Calculated properties

When Al2GaInO6 (R3) is calculated with vdW-DF-cx, the electron effective mass is 0.28 electron masses.
We ran DFT (r2SCAN) on MnLiGe (P63/mmc) and found that its formation energy is -0.3 eV per atom.
We ran DFT (r2SCAN) on Eu5Nb4O20As (C2/c) (remark: the magnetic order is undecided) and found that its largest atomic moment is 5.96 μB and its magnetisation is 0.92 T.
We ran DFT (r2SCAN) on Ba2N (R-3m) (at 0.5 GPa) and found that its volume is 35 Å³ per atom. Experimentally, Ba2N (R-3m) at ambient pressure has a volume of 35.03 Å³/atom (293 K, diffraction).
When BePtSi3 (R3m) is calculated with DFT (r2SCAN), the density is 5.95 g/cm³, the energy above competing phases is 192 meV/atom, the cohesive energy is 4.85 eV/atom and the states at Fermi level is 0.27 per eV per atom.
We ran hybrid DFT (HSE06) on CuCsF4 (I4/mcm) and found that its calculated least direct gap is 4.11 eV.
When Ni4H (Pm-3m) (double counting: fixed, kelvin: 600) is calculated with PBEsol+DMFT at 600 K with a fixed double counting, paramagnetic, the paramagnet's gap by DMFT is 0.0 eV, the mass enhancement by DMFT is 2.0, the electronic heat capacity coefficient γ by DMFT, per formula unit is 55.6 mJ/(mol K²), the paramagnet's largest lasting local moment along one axis by DMFT is 0.3 μB and the largest instantaneous local moment along one axis by DMFT is 1.05 μB.
We ran DFT (PBEsol) on In2Ni3S2 (R-3m) and found that its volume is 16 Å³ per atom.
We ran hybrid DFT (HSE06) on LiLuTeSe (P-3m1) and found that its calculated least direct gap is 2.35 eV.
We ran hybrid DFT (HSE06) on Zr2MgCaN4 (R3m) and found that its calculated least direct gap is 2.31 eV.
When TlPdGd (P-62m) is calculated with DFT (r2SCAN), the magnetic moment is 2.5 μB per atom.
When KH4BO4 (I-4) is calculated with hybrid DFT (HSE06), the calculated least direct gap is 7.54 eV.
When CaB6N6H2 (P3) is calculated with r2SCAN+rVV10, the density is 1.93 g/cm³, the energy above competing phases is 109 meV/atom and the cohesive energy is 6.06 eV/atom.
When FeBi2ScO6 (R3) ((0001) biaxial strain, ε∥ = +2.25%, ε⊥ = 0) is calculated with hybrid DFT (HSE06) (remark: not the ground state), the largest spin moment on one atom is 3.993 μB.
When Bi(OH)F2 (P1) is calculated with r2SCAN+rVV10, the density is 7.23 g/cm³, the energy above competing phases is 20 meV/atom and the cohesive energy is 3.88 eV/atom.
We ran DFT (r2SCAN) on Tc2ZrSc (Fm-3m) and found that its magnetic moment is 0.0 μB per atom.
When Sr3H3I2Br (Pmm2) is calculated with r2SCAN+rVV10, the shear modulus is 18.4 GPa and the Young's modulus is 45.4 GPa.
We ran r2SCAN+rVV10 on ScAuHCl (Cmc21) and found that its density is 7.02 g/cm³, its energy above competing phases is 246 meV/atom and its cohesive energy is 3.97 eV/atom.
When LiZnPS4 (I-4) is calculated with PET-OMat-S+D3(BJ) (machine-learned potential), the mean lattice thermal conductivity at 300 K is 3.817 W/(m K), the lattice thermal conductivity across the c axis at 300 K is 3.432 W/(m K), the lattice thermal conductivity along the c axis at 300 K is 4.587 W/(m K) and the mean lattice thermal conductivity at 300 K with a single isotope of each element is 3.847 W/(m K).
When Eu2H6BBr (Pmm2) is calculated with DFT (r2SCAN), the density is 5.23 g/cm³, the energy above competing phases is 16 meV/atom and the cohesive energy is 3.37 eV/atom.
We ran DFT (PBE) on NbTa2N3 (P-6m2) (-0.8% uniaxial deformation along [1-100]) and found that its energy relative to the unstrained cell is 1.193 meV/atom and its uniaxial stress, positive in tension is -4.283 GPa.
When TcU2C2 (I4/mmm) is calculated with DFT (r2SCAN), the density is 13.27 g/cm³, the cohesive energy is 6.73 eV/atom and the states at Fermi level is 1.11 per eV per atom.
When TaNa3S4 (P-421c) is calculated with r2SCAN+rVV10, the magnetic moment is 0.0 μB per atom.
We ran DFT (r2SCAN) on M'-type TaLuO4 (spin-paired calculation) and found that its density is 9.73 g/cm³ and its cohesive energy is 7.43 eV/atom. In experiments on TaLuO4 (phase not stated), the density is 9.75 g/cm³.